First-principles data

crystal, space group, system, experimental value, theory, result
cubic AuIn2, Fm-3m, biaxially strained by -2% in the (001) plane, unstrained AuIn2 (Fm-3m): volume = 22.91 Å³/atom (diffraction), CHGNet 0.3.0 (machine-learned potential), V/N 24.9 Å3/atom
cubic SrIn3, Pm-3m, -, -, r2SCAN, solar absorptance of a flat surface 17 %; plasmonic quality factor −ε1/ε2 at 532 nm 2.07; reflectance at 532 nm 82 %; visible light transmittance of a film 10 nm thick 26 %; absolute reflectance anisotropy between polarizations at 532 nm 0 points
Cs2HfO3, Cmcm, -, -, r2SCANh, magnetic moment 0.00 μB per atom
trigonal NbTiCN, P3m1, -, -, r2SCAN, lowest q = 0 optical phonon frequency ν_opt (minus sign if imaginary) 138.2 cm-1; ρph(300 K) in the ab plane 44.53 μΩ·cm; phonon-limited electrical resistivity ρc at 300 K 38.00 μΩ·cm; electron-phonon coupling constant λ 0.585; electron MFP at 300 K 3.301 nm